In the laboratory, C3H12O2N12 (P-1, Z = 2, 200 K, diffraction) shows a volume of the conventional unit cell of 525.6 Å³.
According to lab measurements, ZnCMn3 (cubic, Pm-3m, Z = 1, 298 K) has a volume of the conventional unit cell of 60.42 Å³.